## Rn (space group P63/mmc)
LDA results
Voigt–Reuss–Hill shear modulus: 3.29 GPa
polycrystalline Young's modulus (Hill): 8.49 GPa
structural energy difference ΔE relative to the fcc phase: -0.09 meV per atom
ν_H: 0.289

## AuCl3Fr4 (space group Cmmm)
r2SCAN+rVV10 shifted to the HSE06 gap results
refractive index n (λ → ∞): 1.78
high-frequency dielectric constant ε_∞: 3.16
real refractive index (589 nm): 1.84
birefringence Δn at long wavelengths: 0.002
589 nm birefringence: 0.005
ν_d: 18

## Bi2Se5Sn (space group P1)
rVV10 results
remark: doubtful
directionally averaged hole effective mass (harmonic mean): 0.576 m_0

## NaScCl4 (space group Pbcn)
r2SCAN+rVV10 results
electron effective mass m_n* (density of states): 13 m_0
effective density of states for electrons at T = 300 K: 1.2e+21 per cm³
energy separation between the two lowest conduction bands: 0.00 eV
hole mass: 6.5 m_0
m_h* (DOS): 5.6 m_0
VB effective density of states at 300 K: 3.3e+20 per cm³

## AgBiCr4O14 (space group I4)
r2SCAN results
formation energy: -1.6 eV/atom

## ilmenite-type LiNbO3 (space group R-3)
HSE06 results
formation energy: -2.7 eV/atom
experiment: LiNbO3 (rhombohedral, R3c): formation enthalpy -1342 kJ/mol (powder, 298 K, oxide melt solution calorimetry with thermochemical cycle)

## Cu2GaS2Se (space group Cc)
r2SCAN results
stiffness matrix element C46: -9.1 GPa

## Al4Mn5V (space group P4/mmm)
r2SCAN results
magnetic moment on the vanadium atom: -1.91 μB